First-principles data

hybrid DFT (HSE06) run on C15H11N3O3 [Cc, no. 9] finished: calculated min. direct gap = 2.71 eV, bandgap calculated with spin–orbit coupling (SOC) = 2.71 eV
r²SCAN+rVV10 run on hafnium zirconium tantalum aluminum oxide glass (Hf0.47Zr0.28Ta0.13Al0.12O2.005) (remark: a learned potential made the glass; this method failed its lab check; its conductivities tend to be low) finished: kAF (T = 600 K) = 1.01 W/(m·K)
r²SCAN+rVV10 with HSE06 band edges run on Zn3BeTe4 [I-42m], Li on Be's site finished: transition level ε(0/-1) measured from the VBM = 0.07 eV, transition level ε(0/-1) measured down from the CBM = 2.72 eV
DFT (r2SCAN) run on Ag4In3Sn [Pmm2, no. 25] finished: C44 = 18.3 GPa, C55 = 7.0 GPa, C66 = 25.9 GPa
r²SCAN+rVV10 run on Hg2BeTe3 [Cmc21, no. 36] finished: volumetric mass density = 7.34 g/cc, energy relative to competing phases = 13 meV/atom, energy of cohesion = 2.38 eV per atom
r²SCAN+rVV10 run on Ir(111)–antimonene monolayer interface finished: energy per unit area to separate the interface into unrelaxed slabs = 1.88 J/m^2, interfacial spacing = 2.39 Å, contact work function = 5.62 eV, vacuum-level shift ΔE_vac upon sheet adsorption = -1.09 eV
DFT (LDA) run on TaIrSi [Pnma, no. 62], (001)-oriented surface, 14.5 Å thick finished: workfunction = 4.74 eV
hybrid DFT (HSE06) run on CsPbIBr2 [P4/mbm] finished: calculated band gap = 2.15 eV
hybrid DFT (HSE06) run on SrAg2GaSi [I4mm], (100) surface, 8.9 Å film finished: DOS within ~0.2 eV of EF = 0.248 states/eV per atom
r²SCAN+rVV10 run on Ca6Sn2NSe [Fm-3m, no. 225] finished: spectral position of the reflectivity minimum = 480 nm, reflectivity at the dip = 30 %
PET-OMAD-S+D3(BJ) (machine-learned potential) run on OCl2 [I41/amd] finished: V/N = 19.0 Å^3/atom
r²SCAN+U+rVV10 run on C8H8Cu3Na2O16 [P-1, no. 2] finished: E_hull = 152 meV/atom, volumetric mass density = 2.41 g/cc
hybrid DFT (HSE06) run on Sr2IrSnN [P4/mmm, no. 123] finished: calculated band gap = 0.00 eV
r²SCAN+U run on Y2Mo2O7 [I41/a] finished: wavenumber shift per unit pressure of the highest-lying mode = 4.3 cm-1/GPa, mode Grüneisen parameter γ(ω_max) = 1.12, lowest mode gamma of vibrations at 50 cm-1 or higher = 0.51, K = 195 GPa
r²SCAN+rVV10 run on hexagonal ZnTe [P63mc, no. 186] finished: me* = 0.13 m₀ [lab value: ZnTe (F-43m): electron mass = 0.124 m_e (conduction band edge)]
vdW-DF3-opt2 run on Ca4La3YZn4 [Cm, no. 8] (remark: doubtful: it includes the strain energy of another functional's geometry) finished: ΔE_mix vs. I4mm CaLaZn and I4mm CaYZn = 5.480 meV/atom
r²SCAN with HSE06 band edges run on Na2Te2O5 [C2/c, no. 15], Na vacancy, 8f site at (0.17, 0.01, 0.71), most favorable growth conditions for the defect (remark: further charges may be stable) finished: defect formation energy at mid-gap = 0.41 eV
DFT (r2SCAN) run on BiPtSe [P3m1, no. 156] finished: ε2 at 0.5 eV excluding the intraband (Drude) term = 32, ε2 at 0.75 eV excluding the intraband (Drude) term = 28, ε2 at 1 eV excluding the intraband (Drude) term = 22, ε2 at 1.25 eV excluding the intraband (Drude) term = 20, ε2 at 1.5 eV excluding the intraband (Drude) term = 25, ε2 at 2 eV excluding the intraband (Drude) term = 18
DFT (r2SCAN) run on SrAgZn2 [Pmn21, no. 31] finished: absorption cross section per unit volume of a small sphere in water from 400 to 700 nm = 28 μm²/μm³, absorption cross section per unit volume of a small sphere in water from 700 to 1350 nm = 3.1 μm²/μm³
DFT (r2SCAN) run on Sr2Pt4Ge3Sb [P-4m2, no. 115] finished: N(EF) with SOC = 0.45 per eV per atom
r²SCAN+rVV10 run on (In0.67Al0.33)2O3 glass (remark: a learned potential made the glass) finished: Cahill-Watson-Pohl minimum thermal conductivity at room temperature = 0.98 W/(m·K), Cahill minimum lattice thermal conductivity κ_min at high temperature = 1.1 W/(m·K), speed of sound (longitudinal) = 5.26 km s⁻¹, transverse sound velocity = 2.73 km s⁻¹
DFT (PBE) run on Ag7PbP3S12 [P21/c] (remark: it relaxed far from the starting structure) finished: V/N = 23.0 Å^3/atom [lab value: volume = 21.37 Å³/atom (293 K, diffraction)]
HSEsol run on KTaO3 [Pm-3m], +1.2% shear strain between [001] and [110] finished: lowest ω_opt(Γ) (< 0 if imaginary) = 74.07 cm⁻¹
DFT (r2SCAN) run on Mg6RhIn [R-3m, no. 166] finished: modulus of rigidity = 17.9 GPa, Young's modulus E = 48.7 GPa, Poisson coefficient = 0.36, volumetric mass density = 3.90 g/cc, B = 58.5 GPa, A^U = 27
r²SCAN+rVV10 run on TaB(010) with an Yb(111) overlayer finished: shortest nearest-neighbor distance across the interface = 2.99 Å
r²SCAN with HSE06 band edges run on CaSnF6 [R-3, no. 148], H interstitial defect finished: transition level ε(+1/-1) measured from the VBM = 6.23 eV, transition level ε(+1/-1) measured down from the CBM = 1.92 eV
DFT (r2SCAN) run on Sr3GaSn3 [C2/m] finished: Drude plasma energy ħΩ_p = 1.31 eV, rms Fermi velocity ⟨v_F²⟩^(1/2) = 2.78 ×10⁵ m/s, ρ0λ product = 85.6 ×10⁻¹⁶ Ω m², minimum plasma energy ħω_p = 1.08 eV, maximum plasma frequency = 1.59 eV, product of resistivity and electron mean free path along the most favourable axis = 61.0 ×10⁻¹⁶ Ω m²
r²SCAN+rVV10 run on FeCo(110) with a ferroelectric orthorhombic HfO2(110) overlayer (remark: an idealized interface; this method failed its lab check) finished: clamped-ion inverse interface capacitance = -0.4 m²/F, ΔEOT (frozen ions) = -0.1 Å
r²SCAN+rVV10 run on I-42d AgAlS2(101) on Pbam PbZrO3(001) finished: work of separation W_sep = 1.45 J/m^2, shortest nearest-neighbor distance across the interface = 1.76 Å, interface dipole potential step ΔV = 2.27 eV
DFT (r2SCAN) run on ZnTa4S8 [F-43m] finished: formation energy = -1.18 eV per atom
SevenNet-l3i5+D3(BJ) (machine-learned potential) run on LuBiO2I2 [P4mm, no. 99] finished: C44 = 9.72 GPa, VRH Poisson's ratio = 0.271
r²SCAN+D3(BJ)-ATM run on ilmenite CdSnO3 [R-3], +2.4% uniaxial strain along [1-100] finished: E(ε) − E(0) = 4.080 meV/atom, stress along the uniaxial loading direction (positive for tension) = 4.237 GPa